Simulation summary

MgCd(AsO4)F [C2/c] was studied in r2SCAN, where its EFG tensor eigenvalue V_zz for As equals -1.41 ×10²¹ V/m², its η_Q(As) equals 0.79, its abs(C_Q) for As equals 10.6 MHz, its highest As NQR frequency equals 5.85 MHz, its EFG tensor eigenvalue V_zz for F equals -5.35 ×10²¹ V/m² and its η_Q(F) equals 0.32.
Within r2SCAN, the (001) surface of KHg2AlTe4 (potassium mercury aluminum telluride) [I222] is found to have a surface energy σ of 0.1 J/m2.
Within r2SCAN, Tl [Im-3m] is found to have a second-order elastic constant C11 of 37.0 GPa, a second-order elastic constant C12 of 30.0 GPa and a second-order elastic constant C44 of 10.3 GPa. As measured, it has a C11 of 43 GPa (at 523 K, by inelastic neutron scattering), a C12 of 39 GPa (at 523 K, by inelastic neutron scattering) and a C44 of 12 GPa (at 523 K, by inelastic neutron scattering).
Within r2SCAN+rVV10, Ho2SiI2 [R-3m] (remark: 4f levels left out) is found to have a formation energy relative to the convex hull of 0.0 meV/atom, a density of 6.43 g/cm3 and a formation enthalpy with spin-orbit coupling of -1.314 eV per atom.
Na3Ca2UTe6 (sodium calcium uranium telluride) [C2/m] was studied in r2SCAN+rVV10, where its magnetic moment per atom equals 0.0 μB per atom.
Within r2SCAN, intermetallic ZrTiAl [Cmcm] is found to have an average titanium spin moment with its induced spin polarisation included of 0.48 μB.
Sc2Ni4GaSi3 (scandium nickel gallium silicide) [P-4m2] was studied in r2SCAN, where its hyperbolic window width equals 0.00 eV and its average interband contribution to Im(ε) in the 800–2500 nm range equals 29.
Within r2SCAN+rVV10, C10H4N2S2 [P-1] is found to have a number of electrons in occupied 3p states per S atom of 3.7 and a band center ε_3p − E_VBM of occupied S states of -4.11 eV.
amorphous Al0.7Ga0.3O1.5/Ge was studied in r2SCAN with hybrid band edges (remark: a learned potential made the glass; this method failed its lab check), where its conduction band offset (barrier for electrons) equals 1.728 eV and its valence band offset (barrier for holes) equals 3.863 eV.
Within r2SCAN, BeSe (beryllium selenide) [P4/nmm] (uniaxial ε_[100] = +1%, ε_⊥ = 0) is found to have a theoretical minimum vertical band gap of 3.218 eV. In the lab, unstrained BeSe (zincblende, F-43m) shows a smallest direct gap of 5.5 eV (direct gap at zone centre).
CuNbO3 (copper niobium oxide) [C2/m] (+1% uniaxial deformation along [001]) was studied in r2SCAN (remark: doubtful), where its m_e* equals 2.15 m0.
AgSb3O6 [P2/m] was studied in MACE-MPA-0 (machine-learned potential), where its formation energy per atom equals -1.1 eV per atom.
CoPS [Pbca] was studied in r2SCAN with spin–orbit coupling (remark: The undoped crystal's own electrons and holes change the coefficient by 10 μV/K or more up to 10¹⁸ per cm³ at 900 K, and the second set's often at heavier doping and lower temperature too. Those values hang on the gap, and on giving electrons and holes the same relaxation time. r2SCAN usually makes a gap too narrow. HSE06 gives these bands a gap of 1.88 eV), where its thermoelectric power of the undoped crystal parallel to the a axis at 600 K equals 394 uV/K, its thermoelectric power of the undoped crystal parallel to the a axis at 900 K equals 125 uV/K, its undoped b-axis Seebeck coefficient at 600 K equals 529 uV/K, its undoped b-axis Seebeck coefficient at 900 K equals 348 uV/K, its intrinsic S_cc(600 K) equals 153 uV/K and its intrinsic S_cc(900 K) equals -41 uV/K.
Mg3Zn3S2Se2Te2 [C2] was studied in HSE06, where its formation energy per atom equals -1.1 eV per atom.
Within r2SCAN, Sr2GdRuO6 [C2/m] is found to have a formation energy relative to the convex hull of 6 meV/atom, a cohesive energy (E_coh) of 5.77 eV per atom and a density of 6.30 g/cm3.
MnCo3C (manganese cobalt carbide) [Pm-3m] was studied in r2SCAN, where its perceptual lightness L* equals 78, its a* (CIELAB colour) equals -2, its CIE 1976 b* coordinate equals 3 and its CIELAB chroma C* equals 3.
MnN (manganese nitride) [F-43m] was studied in r2SCAN, where its bulk modulus divided by modulus of rigidity equals 4.08, its longitudinal sound velocity v_L equals 6.31 km/s, its shear wave velocity equals 2.71 km/s, its mean acoustic wave velocity equals 3.07 km/s, its Debye characteristic temperature equals 411 K and its minimum lattice thermal conductivity equals 1.3 W m⁻¹ K⁻¹.
Within HSE06, MnGa2Se3S [P1] is found to have a theoretical bandgap of 2.8 eV.
intermetallic HfZn [R-3m] was studied in r2SCAN, where its maximum local magnetic moment equals 0.62 μB, its spontaneous magnetization equals 0.00 T, its modulus of the electron spin polarization P(E_F) equals 0.00 % and its energetic preference for ferromagnetism over the lowest-lying alternative ordering equals -17 meV per magnetic atom.
Sn2VMo2Se10 (tin vanadium molybdenum selenide) [P-3m1] (using the Sn2VMo2S10 cell parameters) was studied in HSE06, where its theoretical bandgap equals 0.0 eV.
M-YTaO4 [C2/c] (+2% uniaxial strain along [100]) was studied in HSE06, where its lowest ω_opt(Γ) (< 0 if imaginary) equals 106.0 cm⁻¹.
Within r2SCAN with spin–orbit coupling, holes in Cs3VO(CO3)(O2)2 [Cm] (remark: The holes are so heavy that they may hop rather than move in bands, which the calculation assumes) is found to have a Seebeck coefficient S at T = 900 K and doping concentration 1e+18 cm⁻³ of 791 uV/K, a Seebeck coefficient S at T = 900 K and doping concentration 1e+19 cm⁻³ of 592 uV/K, a Seebeck coefficient S at T = 900 K and doping concentration 1e+20 cm⁻³ of 393 uV/K and a Seebeck coefficient S at T = 900 K and doping concentration 1e+21 cm⁻³ of 187 uV/K.
Within r2SCAN, ZnY2ScC (zinc yttrium scandium carbide) [P4/mmm] is found to have a density of states within about 0.2 eV of the Fermi energy of 0.776 states/eV per atom.
Pnnm RuSb2(101) on I4/mcm BaTe2(112) was studied in r2SCAN+rVV10, where its work of separation W_sep equals 1.06 J/m2, its smallest cross-interface atomic separation equals 2.65 angstrom and its interface dipole (ID) equals 0.95 eV.
Within r2SCAN, Ca2Pd3ZnSi4 (calcium palladium zinc silicide) [P-4m2] is found to have a density of electronic states at ε_F of 0.35 per eV per atom.
Within r2SCAN+U, BaMn3(BO3)4 [R32] is found to have an atomic volume of 10 Å³/atom.
intermetallic SrLiBi [P6_3/mmc] was studied in r2SCAN, where its density equals 5.670 g/cm3, its mean nearest-neighbor separation equals 3.063 angstrom, its a equals 4.886 angstrom, its c-axis length equals 8.600 angstrom and its Li-site bond length averaged over the 3 nearest neighbours equals 2.821 angstrom.
Within PBEsol, CsInO2 (cesium indium oxide) [R-3m] is found to have an elastic modulus C33 of 168.0 GPa, an elastic modulus C44 of 31.76 GPa, a Poisson's ratio (Hill) of 0.294, a v_L (polycrystal) of 4.684 km/s, a transverse elastic wave velocity in the polycrystal of 2.528 km/s and an elastic-constant Debye temperature T_D of 328.4 K.
Within r2SCAN, intermetallic Sr2AgSn6 [Amm2] is found to have an ε″ (interband, 0.5 eV) of 58, an ε″ (interband, 0.75 eV) of 39, an ε″ (interband, 1 eV) of 36, an ε″ (interband, 1.25 eV) of 24, an ε″ (interband, 1.5 eV) of 18 and an ε″ (interband, 2 eV) of 17.
Within r2SCAN+U, CoCr2O4 spinel is found to have a mean Co on-site force constant of 188 N/m, a mean Cr on-site force constant of 393 N/m and a mean O on-site force constant of 243 N/m.
ErMg (100) (Pm-3m) deposited on Cu2ZnGeS4 (001) (I-42m) was studied in r2SCAN+rVV10, where its smallest cross-interface atomic separation equals 2.43 angstrom and its interface dipole (ID) equals -1.78 eV.
Within PBEsol, N_S in Hf2CS [R3m] (6.25% N doping) is found to have a density of states within about 0.4 eV of the Fermi energy of 0.120 states/eV per atom.